Compound; Space group; Case; Theory; Result; measured
Tl; Im-3m; -; PBEsol; "a-axis length 3.853 Å; density ρ 11.87 g/cm^3; mean nearest-neighbour distance 3.336 Å"; a = 3.879 Å (β, cI2, above 230 °C), density 11.54 g/cm³ (β)
delafossite AgInO2; -; at 5 GPa; PBEsol; "a-axis length 3.229 Å; lattice parameter c 18.73 Å; density ρ 7.500 g/cm^3; mean nearest-neighbour distance 2.068 Å; distance from silver to the closest atom in its first coordination shell 2.038 Å; distance from Ag to its farthest first-shell neighbor 2.038 Å"; AgInO2 (3-layer polytype, R-3m) at ambient pressure: a = 3.276, c = 18.875 Å (powder X-ray diffraction)
PdTe2; P-3m1; +1.2% isotropic strain within the (0001) plane; PBEsol; "a-axis length 4.088 Å; lattice parameter c 5.002 Å; density ρ 8.293 g/cm^3; mean nearest-neighbour distance 2.708 Å; distance from tellurium to the closest atom in its first coordination shell 2.708 Å; distance from Te to its farthest first-shell neighbor 2.708 Å"; "unstrained PdTe2 (Cd(OH)2 (C6) type, P-3m1): density 8.33 g/cm³ (single crystal, pycnometry); unstrained PdTe2 (trigonal 1T (CdI2 type), P-3m1): a = 4.037 Å (single crystal, X-ray diffraction)"
ScAuGe; P6_3mc; -4.5% isotropic strain within the (0001) plane; PBEsol; "a-axis length 4.116 Å; lattice parameter c 7.093 Å; density ρ 10.04 g/cm^3; mean nearest-neighbour distance 2.577 Å; distance from germanium to the closest atom in its first coordination shell 2.491 Å; distance from Ge to its farthest first-shell neighbor 3.213 Å"; unstrained ScAuGe (P63mc): a = 4.308, c = 6.846 Å (X-ray diffraction)
NiAs-type SnCu; P63/mmc; -1.2% biaxial strain in the (0001) plane; PBEsol; "a-axis length 4.073 Å; lattice parameter c 5.009 Å; density ρ 8.411 g/cm^3; mean nearest-neighbour distance 2.584 Å; distance from tin to the closest atom in its first coordination shell 2.664 Å; distance from Sn to its farthest first-shell neighbor 2.664 Å"; unstrained SnCu (NiAs type, P63/mmc): a = 4.198, c = 5.096 Å
Zr2Si; I4/mcm; -; PBEsol; "a-axis length 6.555 Å; lattice parameter c 5.265 Å; density ρ 6.183 g/cm^3; mean nearest-neighbour distance 2.744 Å"; a = 6.612 Å (tetragonal), density 5.99 g/cm³
cubic K3Bi; -; -; r2SCAN; "a-axis length 8.606 Å; density ρ 3.400 g/cm^3; mean nearest-neighbour distance 3.727 Å; distance from potassium to the closest atom in its first coordination shell 3.727 Å; distance from K to its farthest first-shell neighbor 3.727 Å"; "a = 8.805 Å (powder X-ray diffraction); K3Bi (hexagonal, P63/mmc): density 2.98 g/cm³ (calculated density)"
AlB2-type ScB2; -; -; r2SCAN; "a-axis length 3.143 Å; lattice parameter c 3.524 Å; density ρ 3.666 g/cm^3; mean nearest-neighbour distance 2.053 Å"; a = 3.147, c = 3.516 Å (AlB2 type, 298 K), density 3.67 g/cm³ (hexagonal, theoretical density)
AlBP2; R3m; uniaxial strain ε = +0.8% along [0001]; PBEsol; "a-axis length 3.498 Å; lattice parameter c 17.99 Å; density ρ 2.607 g/cm^3; mean nearest-neighbour distance 2.080 Å; distance from boron to the closest atom in its first coordination shell 1.973 Å; distance from B to its farthest first-shell neighbor 2.110 Å"; -
Ga3AlAsP2Sb; Aem2; Be_{Al}, 1/4 substitution; PBEsol; "a-axis length 7.992 Å; lattice parameter b 7.815 Å; lattice parameter c 11.38 Å; average of the 4 shortest interatomic distances from the doping site 2.240 Å; volume change per atom -2.154 %"; -
Ba2SrCaTi4O12; I4/mmm; -1% isotropic strain within the (110) plane; PBEsol; "a-axis length 7.854 Å; lattice parameter c 7.754 Å; density ρ 5.457 g/cm^3; mean nearest-neighbour distance 2.103 Å; distance from calcium to the closest atom in its first coordination shell 2.676 Å; distance from Ca to its farthest first-shell neighbor 2.899 Å"; -
TiMoN2; P-6m2; -; PBEsol; "a-axis length 2.839 Å; lattice parameter c 5.524 Å; density ρ 7.399 g/cm^3; mean nearest-neighbour distance 2.135 Å"; -
FeCo3PtNi3; Pmm2; -; PBEsol; "a-axis length 3.543 Å; lattice parameter b 5.032 Å; lattice parameter c 5.001 Å"; -
Al2PAs; P-4m2; +1% biaxial strain in the (001) plane; PBEsol; "a-axis length 3.980 Å; lattice parameter c 5.512 Å; density ρ 3.040 g/cm^3; mean nearest-neighbour distance 2.407 Å; distance from arsenic to the closest atom in its first coordination shell 2.449 Å; distance from As to its farthest first-shell neighbor 2.449 Å"; -
AlBN2; P3m1; uniaxial strain ε = -1.5% along [1-100]; PBEsol; "a-axis length 2.822 Å; lattice parameter c 4.672 Å; density ρ 3.357 g/cm^3; mean nearest-neighbour distance 1.631 Å; distance from nitrogen to the closest atom in its first coordination shell 1.518 Å; distance from N to its farthest first-shell neighbor 1.889 Å"; -
Ge3SiO8; C2; Bi_{Ge} (site 2 of 2), Bi doping level: 16.7%; r2SCAN; "a-axis length 7.229 Å; lattice parameter b 7.041 Å; lattice parameter c 7.453 Å; average of the 4 shortest interatomic distances from the doping site 2.107 Å; volume change per atom 8.713 %"; -
L11 NiCu; -; -; PBEsol; "a-axis length 2.474 Å; lattice parameter c 12.20 Å"; -
KNa3Ni4F12; Pm; -; PBE+U; "a-axis length 5.528 Å; lattice parameter b 7.903 Å; lattice parameter c 5.619 Å; conventional unit cell angle β 90.40 deg"; -
MoP; P-6m2; at 6 GPa; PBEsol; "a-axis length 3.175 Å; lattice parameter c 3.158 Å; density ρ 7.643 g/cm^3; mean nearest-neighbour distance 2.419 Å; distance from molybdenum to the closest atom in its first coordination shell 2.419 Å; distance from Mo to its farthest first-shell neighbor 2.419 Å"; "MoP (P-6m2) at ambient pressure: density 7.2 g/cm³ (X-ray); MoP (WC-type hexagonal, P-6m2) at ambient pressure: a = 3.226 Å (single crystal, 300 K, single-crystal X-ray diffraction)"